DFT results

When TiTaPt$_{2}$Al$_{4}$ intermetallic (space group Pmm2) is calculated with PBEsol+DMFT, the γ is 15.744 mJ/(mol K²).

When LuNiAl intermetallic (space group P$\bar{6}$2m) is calculated with r2SCAN meta-GGA, the superconducting gap parameter Δ is 0.045 meV, the London penetration depth λ$_{L}$ is 53 nm, the coherence length in the superconducting state is 1500 nm, the electronic specific heat coefficient γ including electron-phonon enhancement is 6.2 mJ/(K² mol of formula units), the spin-summed density of states at the Fermi energy is 0.62 per eV per atom and the Drude plasma frequency is 4.4 eV. As measured, LuNiAl (P-62m) has a Sommerfeld coefficient of 6.39 mJ/(mol K²) (heat capacity).

When Be$_{5}$Fe intermetallic (space group F$\bar{4}$3m) (uniaxial strain ∥ [001]: +3%, transverse dimensions constant) is calculated with PBEsol+DMFT, the γ is 28.104 mJ/(mol K²).

We ran PBEsol+DMFT on Zr2CoIr3In2 (space group C222) and found that its γ is 8.520 mJ/(mol K²).

When As$_{3}$SbSn$_{2}$Zn$_{2}$ (space group C2) is calculated with r2SCAN+rVV10, the lattice vibrational entropy at 50 K is 44.0 J/(mol K), the lattice vibrational entropy at 100 K is 114.4 J/(mol K), the lattice vibrational entropy at 200 K is 224.8 J/(mol K), the lattice vibrational entropy at 298 K is 298.4 J/(mol K), the lattice vibrational entropy at 600 K is 434.4 J/(mol K) and the lattice vibrational entropy at 1000 K is 535.2 J/(mol K).

We ran r2SCAN+rVV10 on Fe$_{2}$NbS$_{3}$ (iron niobium sulfide) (space group P2$_{1}$/m) and found that its energy above the hull (EAH) is 154 meV atom⁻¹, its cohesive energy (E$_{coh}$) is 5.01 eV per atom, its density of states at the Fermi level is 0.18 per eV per atom, its Sommerfeld constant without mass enhancement is 2.52 mJ/(mol K²) and its theoretical density is 4.54 g/cm3.

We ran r2SCAN meta-GGA on Hf$_{3}$Nb$_{2}$B$_{6}$ (hafnium niobium boride) (space group Cmmm) and found that its energy above the hull (EAH) is 5 meV atom⁻¹, its cohesive energy (E$_{coh}$) is 7.17 eV per atom, its density of states at the Fermi level is 0.28 per eV per atom, its Sommerfeld constant without mass enhancement is 7.2 mJ/(mol K²), its theoretical density is 10.31 g/cm3 and its formation energy per atom including spin-orbit coupling is -0.893 eV per atom.

When Pt$_{8}$NiPd intermetallic (space group P4/m) ((001) plane strained biaxially by +1.6%, remaining dimensions unchanged) is calculated with PBEsol+DMFT, the γ is 49.00 mJ/(mol K²).

When Ni$_{6}$Zn$_{2}$C (nickel zinc carbide) (space group Fm$\bar{3}$m) is calculated with PBEsol+DMFT, the γ is 3.393 mJ/(mol K²).

We ran r2SCAN+rVV10 on Na$_{2}$Cd$_{3}$Br$_{8}$ (sodium cadmium bromide) (space group C2/m) and found that its C$_{V}$ at 50 K is 168 J/(mol K), its C$_{V}$ at 100 K is 263 J/(mol K), its C$_{V}$ at 200 K is 307 J/(mol K), its C$_{V}$ at 298 K is 316 J/(mol K), its C$_{V}$ at 600 K is 322 J/(mol K) and its C$_{V}$ at 1000 K is 324 J/(mol K).

When Au$_{2}$ZnGa intermetallic (space group P4/mmm) is calculated with r2SCAN meta-GGA, the energy above the hull (EAH) is 109 meV atom⁻¹, the cohesive energy (E$_{coh}$) is 2.91 eV per atom, the density of states at the Fermi level is 0.26 per eV per atom, the Sommerfeld constant without mass enhancement is 2.44 mJ/(mol K²), the theoretical density is 13.33 g/cm3 and the formation energy per atom including spin-orbit coupling is -0.121 eV per atom.

When Cr$_{2}$Pt$_{9}$Ge (chromium platinum germanide) (space group P4/mmm) is calculated with r2SCAN meta-GGA, the energy above the hull (EAH) is 40 meV atom⁻¹, the cohesive energy (E$_{coh}$) is 5.46 eV per atom, the density of states at the Fermi level is 1.05 per eV per atom, the Sommerfeld constant without mass enhancement is 29.8 mJ/(mol K²), the theoretical density is 17.89 g/cm3 and the formation energy per atom including spin-orbit coupling is -0.275 eV per atom.

We ran PBEsol+DMFT on a (0001) slab of Nb$_{3}$C$_{2}$ (niobium carbide) (space group R$\bar{3}$c) (film thickness 7.5 Å) and found that its γ is 10.105 mJ/(mol K²).

When Mg$_{3}$Pt intermetallic (space group P6$_{3}$cm) is calculated with r2SCAN meta-GGA, the energy above the hull (EAH) is 0.0 meV atom⁻¹, the cohesive energy (E$_{coh}$) is 3.32 eV per atom, the density of states at the Fermi level is 0.46 per eV per atom, the Sommerfeld constant without mass enhancement is 4.28 mJ/(mol K²), the theoretical density is 5.92 g/cm3 and the formation energy per atom including spin-orbit coupling is -0.607 eV per atom. In experiments on it, the formation enthalpy is -215.6 kJ/mol (powder, 298 K, solution calorimetry).

When PtCu$_{2}$Au intermetallic (space group P4/mmm) is calculated with r2SCAN meta-GGA, the energy above the hull (EAH) is 5 meV atom⁻¹, the cohesive energy (E$_{coh}$) is 4.35 eV per atom, the density of states at the Fermi level is 0.27 per eV per atom, the Sommerfeld constant without mass enhancement is 2.52 mJ/(mol K²), the theoretical density is 15.47 g/cm3 and the formation energy per atom including spin-orbit coupling is -0.128 eV per atom.

We ran r2SCAN+rVV10 on SnVTe$_{4}$ (tin vanadium telluride) (space group C2/m) and found that its energy above the hull (EAH) is 92 meV atom⁻¹, its cohesive energy (E$_{coh}$) is 3.35 eV per atom, its density of states at the Fermi level is 0.46 per eV per atom, its Sommerfeld constant without mass enhancement is 6.54 mJ/(mol K²), its theoretical density is 6.42 g/cm3 and its formation energy per atom including spin-orbit coupling is -0.284 eV per atom.

When Ru$_{2}$Cu$_{3}$ intermetallic (space group I4/mmm) is calculated with PBEsol+DMFT, the γ is 16.100 mJ/(mol K²).

We ran r2SCAN+rVV10 on a-Al$_{0.41}$B$_{0.37}$Mg$_{0.22}$O$_{1.39}$ (remark: a learned potential made the glass) and found that its vibrational entropy at 300 K is 1.60 k_B per atom and its zero-point energy is 103 meV atom⁻¹.

We ran r2SCAN+rVV10 on NiTe (nickel monotelluride) (space group R$\bar{3}$m) and found that its energy above the hull (EAH) is 26 meV atom⁻¹, its cohesive energy (E$_{coh}$) is 3.89 eV per atom, its density of states at the Fermi level is 0.68 per eV per atom, its Sommerfeld constant without mass enhancement is 3.20 mJ/(mol K²), its theoretical density is 7.37 g/cm3 and its formation energy per atom including spin-orbit coupling is -0.175 eV per atom. As measured, NiTe (NiAs type, P63/mmc) has a formation enthalpy of -8.52 kcal/mol (298 K). As measured, NiTe (P63/mmc) has a cohesive energy of 660 kJ/mol, or 3.42 eV per atom (heats of formation). As measured, NiTe (imgreite, P63/mmc) has a density of 8.47 g/cm³ (calculated from X-ray cell).

We ran r2SCAN+rVV10 on BaInP (barium indium phosphide) (space group Pnma) and found that its lattice vibrational entropy at 50 K is 18.3 J/(mol K), its lattice vibrational entropy at 100 K is 48.6 J/(mol K), its lattice vibrational entropy at 200 K is 91.8 J/(mol K), its lattice vibrational entropy at 298 K is 119.7 J/(mol K), its lattice vibrational entropy at 600 K is 171.0 J/(mol K) and its lattice vibrational entropy at 1000 K is 208.8 J/(mol K).

We ran r2SCAN+U on MnGa$_{2}$O$_{4}$ (manganese gallium oxide) (space group I$\bar{4}$) and found that its C$_{V}$ at 50 K is 23.8 J/(mol K), its C$_{V}$ at 100 K is 57.4 J/(mol K), its C$_{V}$ at 200 K is 104.3 J/(mol K), its C$_{V}$ at 298 K is 131.6 J/(mol K), its C$_{V}$ at 600 K is 161.0 J/(mol K) and its C$_{V}$ at 1000 K is 169.4 J/(mol K).

When CoCuGa$_{2}$Ir$_{2}$Ti$_{2}$ (space group P$\bar{4}$m2) is calculated with r2SCAN meta-GGA, the energy above the hull (EAH) is 26 meV atom⁻¹, the cohesive energy (E$_{coh}$) is 5.38 eV per atom, the density of states at the Fermi level is 0.55 per eV per atom, the Sommerfeld constant without mass enhancement is 10.32 mJ/(mol K²), the theoretical density is 11.2 g/cm3 and the formation energy per atom including spin-orbit coupling is -0.636 eV per atom.

When TiV3O9 (space group Cc) is calculated with r2SCAN+U, the lattice vibrational entropy at 50 K is 25 J/(mol K), the lattice vibrational entropy at 100 K is 73 J/(mol K), the lattice vibrational entropy at 200 K is 176 J/(mol K), the lattice vibrational entropy at 298 K is 261 J/(mol K), the lattice vibrational entropy at 600 K is 450 J/(mol K) and the lattice vibrational entropy at 1000 K is 606 J/(mol K).

When 3R-calcium digermanide (CaGe2) is calculated with a learned potential, harmonic, at constant volume, without any electrons' part, on a structure that the potential relaxed and DFT didn't, the harmonic phonon heat capacity at 298 K calculated with a machine-learned potential is 70.5 J/(mol K).